DFT results

Calculations on HfSn$_6$S$_8$ in Fm$\bar{3}$m with r2SCAN yield a G of 33 GPa and a tensile modulus of 82 GPa. Calculations on Ca2(O2)F2 in C2/m with r2SCAN yield a G of 45.3 GPa, a tensile modulus of 117 GPa, a Poisson's ratio (μ) of 0.29, a density ρ of 3.23 g cm⁻³, a bulk modulus of elasticity of 90.5 GPa and a Ranganathan–Ostoja-Starzewski anisotropy index of 0.21. With r2SCAN, we obtain for Y$_3$Cu$_2$Al in P4/mmm a G of 37.4 GPa, a tensile modulus of 95.6 GPa, a Poisson's ratio (μ) of 0.28, a density ρ of 5.37 g cm⁻³, a bulk modulus of elasticity of 71.3 GPa and a Ranganathan–Ostoja-Starzewski anisotropy index of 0.23. With r2SCAN, we obtain for BaRuPF in P4/nmm a G of 45.3 GPa, a tensile modulus of 116 GPa, a Poisson's ratio (μ) of 0.28, a density ρ of 6.13 g cm⁻³, a bulk modulus of elasticity of 87.1 GPa and a Ranganathan–Ostoja-Starzewski anisotropy index of 0.44. With r2SCAN, we obtain for Cu$_4$P$_3$Se$_4$ in P$\bar{1}$ a G of 24.1 GPa, a tensile modulus of 60.5 GPa, a Poisson's ratio (μ) of 0.25, a density ρ of 4.98 g cm⁻³, a bulk modulus of elasticity of 39.4 GPa and a Ranganathan–Ostoja-Starzewski anisotropy index of 0.93. Calculations on HfHS in R-3m with r²SCAN+rVV10 yield a G of 34 GPa and a tensile modulus of 85 GPa. Calculations on ScZr$_2$Ir$_2$ in Cmcm with r2SCAN yield a G of 65.0 GPa, a tensile modulus of 171 GPa, a Poisson's ratio (μ) of 0.32, a density ρ of 11.1 g cm⁻³, a bulk modulus of elasticity of 157 GPa and a Ranganathan–Ostoja-Starzewski anisotropy index of 0.07. With r2SCAN, we obtain for HoNiIn in P-62m a G of 31.1 GPa, a tensile modulus of 84.2 GPa, a Poisson's ratio (μ) of 0.35, a density ρ of 9.56 g cm⁻³, a bulk modulus of elasticity of 96.1 GPa and a Ranganathan–Ostoja-Starzewski anisotropy index of 1.8. With r2SCAN, we obtain for wurtzite-stannite Cu2CdGeS4 in Pmn21 a G of 29.6 GPa, a tensile modulus of 78.6 GPa, a Poisson's ratio (μ) of 0.33, a density ρ of 4.62 g cm⁻³, a bulk modulus of elasticity of 76.1 GPa and a Ranganathan–Ostoja-Starzewski anisotropy index of 0.25. Experiment gives Cu2CdGeS4 (Pmn21) a density of 4.6067 g/cm³ (orthorhombic, from X-ray cell). With r2SCAN, we obtain for FeGe in Pnma a G of 70.1 GPa, a tensile modulus of 178 GPa, a Poisson's ratio (μ) of 0.27, a density ρ of 7.72 g cm⁻³, a bulk modulus of elasticity of 131 GPa and a Ranganathan–Ostoja-Starzewski anisotropy index of 1.5. Experimentally, FeGe (cubic B20, P213) has a bulk modulus of 130 GPa (295 K, high-pressure synchrotron powder diffraction). With r2SCAN, we obtain for Ni$_7$Sn$_3$ in C2/m a G of 60.2 GPa, a tensile modulus of 162 GPa, a Poisson's ratio (μ) of 0.34, a density ρ of 9.67 g cm⁻³, a bulk modulus of elasticity of 171 GPa and a Ranganathan–Ostoja-Starzewski anisotropy index of 0.83. With r2SCAN, we obtain for BaRhP in Cmce a G of 28.2 GPa, a tensile modulus of 75.4 GPa, a Poisson's ratio (μ) of 0.34, a density ρ of 6.10 g cm⁻³, a bulk modulus of elasticity of 69.6 GPa and a Ranganathan–Ostoja-Starzewski anisotropy index of 3.2.